First-principles data

Within CAM-B3LYP, defect chalcopyrite cadmium thiogallate [I-4] (based on the r2SCAN crystal structure) is found to have a theoretical least direct gap of 5.97 eV. Experimentally, CdGa2S4 (I-4) has a smallest direct gap of 3.25 eV (thiogallate, 300 K, forbidden transition, optical).

BiGaSe3 [P21/m] was studied in HSE06 hybrid DFT, where its theoretical least direct gap equals 1.82 eV.

Within HSE06 hybrid DFT, Cs3Bi2I6Cl3 [P-3m1] is found to have a theoretical least direct gap of 2.68 eV and a theoretical band gap with spin-orbit coupling of 1.88 eV. As measured, it has a band gap of 2.07 eV.

Within HSE06 hybrid DFT, trifluorosulfonium tetrafluoroborate [Pnma] is found to have a theoretical least direct gap of 7.34 eV.

Within HSE06 hybrid DFT, BaBi2Nb2O9 [Cmc21] is found to have a theoretical least direct gap of 3.67 eV, a theoretical band gap with spin-orbit coupling of 3.63 eV and a theoretical least direct gap with spin-orbit coupling of 3.66 eV. When BaBi2Nb2O9 (I4/mmm) is measured, the band gap is 3.3 eV (powder, UV-visible absorption edge).

Within HSE06 hybrid DFT, PrSmAl2O6 [R32] (remark: 4f levels left out) is found to have a theoretical least direct gap of 5.89 eV.

Ba3Cu2F12 [Pnnm] was studied in HSE06 hybrid DFT, where its theoretical least direct gap equals 3.16 eV.

C34H32CoN6O6 [P-1] was studied in HSE06 hybrid DFT, where its theoretical least direct gap equals 2.24 eV.

Within HSE06 hybrid DFT, Zn2Ta2O7 [C2/m] is found to have a theoretical least direct gap of 5.28 eV, a theoretical band gap with spin-orbit coupling of 5.13 eV and a theoretical least direct gap with spin-orbit coupling of 5.27 eV.

ZnGaAlF6 [P312] was studied in r2SCAN meta-GGA, where its theoretical least direct gap equals 4.91 eV.

Ag3Sc3HfS8 [C2/m] was studied in r2SCAN meta-GGA, where its theoretical least direct gap equals 1.49 eV and its theoretical band gap with spin-orbit coupling equals 1.33 eV.

In6MoO12 [R-3] was studied in HSE06 hybrid DFT, where its theoretical least direct gap equals 3.72 eV and its theoretical band gap with spin-orbit coupling equals 3.66 eV.

Within HSE06 hybrid DFT, AgCuCdSiS4 [I-4] is found to have a theoretical least direct gap of 2.12 eV.

Mg3CdSe4 [P-43m] was studied in HSE06 hybrid DFT, where its theoretical least direct gap equals 3.03 eV and its theoretical band gap with spin-orbit coupling equals 2.90 eV.

RbLiAg2Cl4 [I222] was studied in HSE06 hybrid DFT, where its theoretical least direct gap equals 4.00 eV and its theoretical band gap with spin-orbit coupling equals 2.90 eV.

Within HSE06 hybrid DFT, Cs2ThTe3 [C2/m] is found to have a theoretical least direct gap of 2.79 eV, a theoretical band gap with spin-orbit coupling of 2.54 eV and a theoretical least direct gap with spin-orbit coupling of 2.64 eV.